1. Pb2Sn2S3Se (R-3m), (10-10) surface, 3.6 Å film: HISS surface ionization energy 4.83 eV
2. triclinic V2OF5 (P1, #1): r2SCAN+U and HSE06 strongest infrared line 534 cm-1, strongest infrared line's intensity 1273 km/mol, total infrared intensity 4499 km/mol, highest polar longitudinal frequency 866 cm-1
3. orthorhombic LaMg4Ni (Pmma, #51): r2SCAN meta-GGA permittivity at 633 nm (ε1) -10, permittivity at 633 nm (ε2) 18
4. tetragonal La6Ir4Pd (I-42m, #121): r2SCAN meta-GGA states at the Fermi level 0.57 per eV per atom
5. orthorhombic BaAgCuTe2 (Pnma, #62), H interstitial (H_i): the study of a defect in DD-RSH-CAM (with r2SCAN's lattice and size correction) defect's donor level by DD-RSH-CAM, below the conduction-band bottom 1.12 eV, defect's acceptor level by DD-RSH-CAM, above the valence-band top 0.70 eV, defect's deepest level by DD-RSH-CAM, from the nearer band edge 0.70 eV, formation energy of interstitial H⁺ at the valence-band top, from H2 gas, by DD-RSH-CAM 1.49 eV
6. BaY2S2Se2 (Cccm): r2SCAN meta-GGA hole mass (harmonic mean over directions) 1.183 m_e
7. orthorhombic CrFe2Ir3 (Cmmm, #65): r2SCAN meta-GGA energy of formation -0.19 eV per atom
8. orthorhombic Cs2OsBr2F4 (Fmmm, #69): r2SCAN+rVV10 field gradient Vzz (Cs) 8.19 ×10²¹ V/m², field gradient's asymmetry (Cs) 0.30, quadrupole coupling size (Cs) 0.680 MHz, highest NQR line (Cs) 0.144 MHz, field gradient Vzz (Br) 36.4 ×10²¹ V/m², field gradient's asymmetry (Br) 0.21
9. monoclinic MgHg2Te3 (Cc, #9), temperature: 300, mass of: Hg, mass: 112.4: Boltzmann equation in r2SCAN+rVV10, with Hg's mass set to 112.4 mean lattice thermal conductivity at 300 K by the Boltzmann equation in r2SCAN, with one element's mass changed 0.58 W/(m K), lattice thermal conductivity in its best direction at 300 K by the Boltzmann equation in r2SCAN, with one element's mass changed 0.60 W/(m K), lattice thermal conductivity in its worst direction at 300 K by the Boltzmann equation in r2SCAN, with one element's mass changed 0.55 W/(m K), ratio of the best direction's lattice thermal conductivity to the worst's at 300 K by the Boltzmann equation in r2SCAN, with one element's mass changed 1.09, mean lattice thermal conductivity with one isotope of each element at 300 K by the Boltzmann equation in r2SCAN, with one element's mass changed 0.58 W/(m K), mean width of the phonons, as a share of their frequency, at 300 K by the Boltzmann equation in r2SCAN, with one element's mass changed 6.72 %
10. RbDyS2 (R-3m): r2SCAN+rVV10 volume 26.8 Å³ per atom [measured: volume = 27.22 Å³/atom (293 K, diffraction)]
11. monoclinic Ga4Al3N7 (Cm, #8), Mn substitutional on Al (Mn_Al) (site 2 of 3), Mn doping level: 11.1%: TM calculated gap between filled and empty levels 0.310 eV
12. monoclinic Rb2WO2F4 (C2/m, #12): r2SCAN + SOC valence spin splitting 0.00 meV, valence spin splitting coefficient α 0.00 eV Å, conduction spin splitting 0.00 meV, conduction spin splitting coefficient α 0.00 eV Å